First-principles data

When hcp Sc (P63/mmc) is calculated with r²SCAN, the V/N is 24.9 A^3/atom. Measurements on it find a volume of 25.00 Å³/atom (diffraction).
When A15 IrNb3 is calculated with r²SCAN, the formation energy from the elements is -0.49 eV per atom.
When TiVCl6 (P-31m) (+1.6% uniaxial strain along [0001]) is calculated with PBE+D3(BJ) (remark: doubtful), the ΔE vs. the undeformed cell is 1.308 meV per atom.
We ran LDA (VWN) on B1 PbS and found that its calculated bandgap is 0.17 eV. As measured, PbS (Fm-3m) has a band gap of 0.41 eV (cubic, 298 K).
When calcite-type MgCO3 (3 GPa) is calculated with GGA-PBEsol, the lowest optical-branch frequency at the BZ center (negative for an imaginary mode) is 223.0 cm^-1, the orientation-averaged phonon thermal conductivity at room temperature is 18.27 W/(m·K), the lattice contribution to the thermal conductivity normal to the c axis at room temperature is 18.24 W/(m·K), the c-axis lattice thermal conductivity at room temperature is 18.33 W/(m·K) and the average κL at room temperature (isotopically pure) is 18.64 W/(m·K). Measurements on MgCO3 (magnesite, R-3c) at ambient pressure find a thermal conductivity of 5.83 W/(m K) and a thermal conductivity of 5.83 W/(m K) (polycrystal, 298 K).
When SrCu2Si2 (I4/mmm) is calculated with r²SCAN, the D_calc is 5.21 g cm⁻³, the cohesive energy (E_coh) is 4.16 eV per atom and the D(EF) is 0.31 per eV per atom.
When tetragonal LaOF is calculated with GGA-PBE, the V/N is 16.4 A^3/atom. Experimentally, it has a volume of 16.32 Å³/atom (diffraction).
When Ti5SiAs2 (#140) is calculated with r²SCAN, the magnetic moment is 0.00 μB/atom.
We ran r²SCAN+rVV10 on Zn2P2Se6 (P-31m) and found that its energy above the lowest-energy combination of other phases is -12 meV per atom.
When Na3LiBe2F8 (P21/c) is calculated with r²SCAN, the magnetic moment is 0.00 μB/atom.
When low carnegieite (AlNaSiO4) is calculated with r²SCAN, the high-frequency dielectric constant ε∞ (r2SCAN) is 2.32.
When UTc2Al (Fm-3m) is calculated with GGA-PBE, the magnetic moment is 0.00 μB/atom.
When CdCsSb (#187) is calculated with HSEsol, the energy above the lowest-energy combination of other phases is 19 meV per atom.
When 1T-PdTe2 is calculated with GGA-PBEsol, the ρ(300 K) is 17.9 μΩ·cm. In experiments on it, the resistivity is 23 μΩ cm (single crystal, 295 K, electrical transport).
When Na2MnSO4F2 (#15) is calculated with r²SCAN, the max. atomic moment is 4.09 Bohr magnetons, the magnetic polarization J is 0.00 T and the FM stabilisation energy against the most favourable competing order is -4 meV per magnetic atom.
We ran HSE06@PBE on GaY2BN4 (Pmm2) and found that its calculated bandgap is 1.27 eV.